First-principles data

Formula	Symmetry	Case	Theory	Remark	Mean atomic volume [Å³ per atom]	measured
AgC<sub>2</sub>Sb	P-1	-	r2SCAN+rVV10	-	16.8	-
CsBaF<sub>3</sub>	R3c	-	PBE0+SOC	-	25.3	-
HoCrCoSi<sub>2</sub>	P4/nmm	-	r2SCAN	-	15.4	-
BaAlGeH	P3m1	-	PET-OMAD-S (machine-learned potential)	-	20.8	volume 21.32 Å³/atom (300 K, diffraction)
Mg<sub>2</sub>(SO<sub>4</sub>)S	Pna2<sub>1</sub>	-	r2SCAN+rVV10	-	15.6	-
Ba<sub>2</sub>PtIn<sub>2</sub>	C2/m	-	r2SCAN	-	32.9	-
Ge<sub>6</sub>SiC	P3m1	(0001) biaxial strain, ε = -1.5%	GFN1-xTB (tight binding)	-	20.8	-
Cs<sub>4</sub>MgZn<sub>5</sub>Te<sub>8</sub>	C2	-	r2SCAN	-	35.6	-
BaSr<sub>7</sub>Si<sub>4</sub>O<sub>16</sub>	P1	-	r2SCAN	-	14.2	-
Ca<sub>3</sub>ZnAl<sub>3</sub>In<sub>2</sub>	P-62m	-	SevenNet-0 (machine-learned potential)	-	23.6	-
Mn4GeC2As	P-6m2	-	HSE06	doubtful	13.2	-
La6CuZn5	Immm	-	r2SCAN	-	26.1	-